First-principles data

| crystal | symmetry | case | measured | theory | remark | result |
|---|---|---|---|---|---|---|
| Nb10Si7 | P-31m | Ga substituting for Si (6-fold site), 1 in 14 | - | PBEsol | - | substitution energy 0.98 eV |
| cubic HfO<sub>2</sub> (111) with a LaZn<sub>5</sub> (0001) overlayer | - | - | - | r²SCAN+rVV10 | this method failed a lab check: work of separation | work of separation 0.85 J/m² |
| YAl<sub>7</sub>N<sub>8</sub> | Cm | - | - | r2SCAN | - | rms displacement along one axis at 298 K (Y) 0.063 Å; rms displacement along one axis at 298 K (Al) 0.060 Å; rms displacement along one axis at 298 K (N) 0.064 Å |
| ordered Hf<sub>0.5</sub>Ti<sub>0.5</sub>O<sub>2</sub> | P2<sub>1</sub>2<sub>1</sub>2 | - | - | r2SCAN | - | highest polar longitudinal frequency 800 cm-1 |
| CrWNi<sub>6</sub> | P4/mmm | 1/1 superlattice | - | r2SCAN | - | density 10.85 g/cm³; mean distance to the nearest neighbour 2.473 Å; lattice constant a 2.533 Å; lattice constant c 14.03 Å; mean distance from Cr to its 12 nearest neighbours 2.482 Å; mean distance from W to its 12 nearest neighbours 2.595 Å |
| KSrRhF<sub>6</sub> | P312 | (11-20)-plane biaxial strain: +1.5%, cell clamped out of plane | - | RS-DDH | - | theoretical band gap 7.37 eV |
| CdGa<sub>4</sub>Sb<sub>4</sub>Se | R3m | fluorine substitutional on selenium | - | r²SCAN+rVV10 with HSE06 band edges | - | transition level above valence band (+1/-1) 0.37 eV; transition level below conduction band (+1/-1) 0.43 eV |
| Co<sub>3</sub>WN<sub>5</sub> | P3m1 | - | - | r2SCAN | the magnetic order is undecided | largest atomic moment 2.39 μB; magnetisation 0.05 T; size of the spin polarisation at Fermi level 7 % |
| Mg<sub>14</sub>CoVO<sub>16</sub> | P4/mmm | - | - | r²SCAN+U | - | mean phonon frequency (Mg) 346 cm-1; mean phonon frequency (Co) 224 cm-1; mean phonon frequency (V) 294 cm-1; mean phonon frequency (O) 445 cm-1 |
| Hf<sub>2</sub>ZrNi<sub>2</sub> | P4/mbm | - | - | r2SCAN | - | absorption of a small sphere in water (400 to 700 nm) 18 μm²/μm³; absorption of a small sphere in water (700 to 1350 nm) 3.9 μm²/μm³ |
| Rb2LiGaF6 | R-3m | - | - | r2SCAN | without LO-TO splitting | top optical phonon 543 cm⁻¹ |
| rhombohedral BaCeO<sub>3</sub> | R-3c | - | a = 6.262, c = 15.3 Å (diffraction); BaCeO3 (tetragonal perovskite): density = 6.363 g/cm³ (theoretical density) | r2SCAN | - | lattice constant a 6.270 Å; lattice constant c 15.11 Å; density 6.304 g/cm³; mean distance to the nearest neighbour 2.337 Å; shortest distance between two atoms 2.249 Å |
| SrCrF<sub>5</sub> | P2<sub>1</sub>2<sub>1</sub>2<sub>1</sub> | - | SrCrF5 (phase not stated): Curie-Weiss temperature = -18 K (magnetic susceptibility) | r²SCAN+U | - | Neel temperature 1.4 K; mean field temperature 2.9 K; Curie Weiss temperature -2.1 K; magnon bandwidth 0.57 meV; fastest magnon speed 0.18 km/s; slowest magnon speed 0.08 km/s |
| KMg(NH)(NH2) | Pnma | - | - | r2SCAN | - | mean electron mass 0.43 electron masses |
| Fm-3m Al(111) on P21 Te2O5(001) | - | - | - | r²SCAN+rVV10 with HSE06 band edges | this method failed a lab check: a barrier's change between two metals on one substrate | electron barrier 1.06 eV; hole barrier 2.28 eV |
| Pd<sub>8</sub>Au<sub>2</sub>Te | Immm | - | - | r2SCAN | - | interband ε2 (0.5 eV) 89; interband ε2 (0.75 eV) 57; interband ε2 (1 eV) 41; interband ε2 (1.25 eV) 33; interband ε2 (1.5 eV) 28; interband ε2 (2 eV) 16 |